When K3CdB5O10 [P21/c, No. 14] is calculated with B3LYP (remark: it relaxed far from the starting structure), the volume is 14.9 Å³/atom. When it is measured, the volume is 13.75 Å³/atom (296 K, diffraction).
We ran DFT (PBEsol) on ScCu2Ag2Sn [P-4m2, No. 115] (superlattice period 2 + 2) and found that its density of states within about 0.4 eV of the Fermi level is 0.494 states/eV per atom.
We ran DFT (r2SCAN) on a random mixed crystal of Mo0.733Mn0.267B [Cmcm, No. 63] and found that its mean sizes of spin moments in atomic spheres (Mn) is 2.85 μB.
When Sc2Ag3Ge3 [Imma, No. 74] is calculated with DFT (r2SCAN), the formation energy is -0.41 eV/atom.
When Y2Ni2Te [P-6m2, No. 187] is calculated with DFT-LDA, the density of states within about 0.2 eV of the Fermi level is 1.175 states/eV per atom.
We ran MS-B86bl on Pb3MgSe2Te2 [R3m] (remark: doubtful: it includes the strain energy of another functional's geometry) and found that its formation energy is -0.55 eV/atom.
When KPdUSe3 [Cmcm, No. 63] is calculated with r2SCAN+rVV10, the sizes of spin moments (with spin-orbit coupling, U) is 1.46 μB.
When AlSiCN [P3m1, No. 156] is calculated with DFT (r2SCAN), the volume is 10.4 Å³/atom.